LiMg2ReH6 [R-3m] | r2SCAN | formation energy per atom: -0.3 eV/atom
Ni₄P₄Ti₃ [Pm], (100) surface plane, terminated by Ti over Ni and 2 P and, on the other side, terminated by Ni over P | r2SCAN | γ_avg: 1.78 J m⁻² | mean surface stress (f_xx + f_yy)/2 (tension positive): -0.3 N/m
palladium silicide [P6₃/mmc], at p = 20 GPa | r2SCAN | mean atomic volume: 13 A^3/atom [experiment: Pd2Si (P-62m) at ambient pressure: volume 13.94 Å³/atom (diffraction)]
Al₄FeSr [Pmma] | r2SCAN | elastic constant C11: 138 GPa | elastic constant C12: 52.0 GPa | elastic constant C13: 15.7 GPa | elastic constant C22: 115 GPa | elastic constant C23: 36.5 GPa | elastic constant C33: 79.1 GPa
zinc-blende boron nitride, +3.6% uniaxial strain parallel to [001] | AM05 | min. optical phonon freq. at Γ (imag. as negative): 1002 cm^-1
Cs₂PbSn₂Te₄ [C2/m], neutral antisite tin on the tellurium sublattice (Sn_Te) (5-fold site), 27-atom host supercell | PBEsol (remark: doubtful: the moment doesn't fit the electron count, so bands are partly filled on this k-mesh) | total magnetic moment per cell: 1.5 μB | maximum local spin moment: 0.329 μB
C₄KO₁₂Tl₃ [R32] | r2SCAN | volume-normalized absorption cross section of a small nanosphere in water (400–700 nm): 8.9 μm²/μm³ | volume-normalized absorption cross section of a small nanosphere in water (700–1350 nm): 10 μm²/μm³
HfY₂Zn₆ [P6/mmm] | r2SCAN | relative change in magnetic moment per unit volumetric strain, (dM/M)/(dV/V): -1.08 | bulk modulus (K): 85.4 GPa
cadmium silicon phosphide [I4̄2d] | PBEsol (remark: doubtful) | mean clamped-ion dielectric constant: 11.08 | directionally averaged long-wavelength refractive index: 3.328 [experiment: refractive index 3.11 (at 1064 nm, along c, quoted index for the pump beam)]
C₂₀H₃₄N₂NiO₄P₂S₄ [P1̄] | r2SCAN+rVV10 shifted to the HSE06 gap | long-wavelength index of refraction: 1.74 | optical dielectric constant: 3.02 | 589 nm refractive index: 1.78 | long-wavelength birefringence: 0.124 | Δn at 589 nm: 0.133 | Abbe number V_d: 28
CsO₁₈P₆VZn [P1] | r2SCAN+U | hole effective density of states (Nv) at room temperature: 7e+20 per cm³ | spacing between the uppermost valence band and the next one of like spin: 0.06 eV | absolute VBM↑–VBM↓ separation: 1.18 eV
Ge₃Pt₄Si [Pm] | r2SCAN | unscreened Drude plasma energy: 4.46 eV | minimum Drude plasma frequency over polarization directions: 4.20 eV | lowest plasmon energy ħω_pl: 19.01 eV | solar absorptance α_s (opaque): 47 % | VLT (10 nm film): 23 % | spectral width of the indefinite-permittivity range: 0.00 eV
L12 TiAl3 [Pm-3m] | r2SCAN | average Bader charge of Ti: 0.87 e | average Bader charge of Al: -0.29 e
Ir₇P₄Sc₃ [C2/m], recoil-free γ-ray resonance absorption by iridium-193 | r2SCAN | average Mössbauer isomer shift (IS) referenced to iridium metal: -0.27 mm/s
ClInS [P3m1] | r2SCAN+rVV10 | elastic shear modulus: 8 GPa | tensile modulus: 21 GPa
ScAu5 [C2/m] | r2SCAN | mean atomic volume: 18 A^3/atom
B2 CaPd | HSE12 | calculated band gap: 0.0 eV
CdCu₂GeSeTe₃ [Cm], biaxially strained by +0.75% in the (001) plane | PBEsol | min. optical phonon freq. at Γ (imag. as negative): 41.75 cm^-1
rhombohedral Sb₂Te₃ (0001) deposited on cubic C (111) | r2SCAN+rVV10 | d_min (film–substrate): 2.47 angstrom
Zn2HfO4 [Fd-3m] | PBEsol | B_0: 172 GPa
cubic Ho₂O₃ (100) deposited on tetragonal Cu₂ZnSnS₄ (100) | r2SCAN+rVV10 | d_min (film–substrate): 1.83 angstrom
calcium metavanadate [Cmce] | r2SCAN+rVV10 | mean atomic volume: 14 A^3/atom
IrSiTa [F4̄3m] | r2SCAN | energy separation between the two highest valence bands: 0.00 eV
HgLaPd [P6̄2m] | r2SCAN | volume-normalized absorption cross section of a small nanosphere in water (400–700 nm): 20 μm²/μm³ | volume-normalized absorption cross section of a small nanosphere in water (700–1350 nm): 6.6 μm²/μm³
LaAuSb2 [P4/nmm] | PBEsol | formation energy per atom: -0.8 eV/atom
MgCdTe2 [R3m] | r2SCAN+rVV10 | Δa/a (%) per 1% ΔV/V: 0.33 | Δc/c (%) per 1% ΔV/V: 0.34
BaF₆MnZn [P312] | TPSS | calculated band gap: 2.4 eV
Np₂Rb₃S₆Y [C2/m] | r2SCAN+rVV10 | formation energy per atom: -2.0 eV/atom
Ge₃InN₅ [P2₁/c] | r2SCAN | volumetric mass density: 5.55 g/cm³ | energy relative to the most stable decomposition products: 52 meV atom⁻¹ | cohesive energy per atom: 4.32 eV/atom
C₁₈H₁₀N₂S₂ [Pmn2₁] | r2SCAN+rVV10 shifted to the HSE06 gap | long-wavelength index of refraction: 2.03 | optical dielectric constant: 4.13 | 589 nm refractive index: 2.15 | long-wavelength birefringence: 0.440 | Δn at 589 nm: 0.528 | Abbe number V_d: 10
Pd₂Ti [I4/mmm], -3% uniaxial strain parallel to [100] | r2SCAN | mean atomic volume: 15 A^3/atom
AgGa₉In₂ [P4/mmm] | r2SCAN (remark: elastically unstable) | elastic constant C11: 74.0 GPa | elastic constant C12: 46.1 GPa | elastic constant C13: 46.0 GPa | elastic constant C33: 53.5 GPa | elastic constant C44: -1.1 GPa | elastic constant C66: 12.0 GPa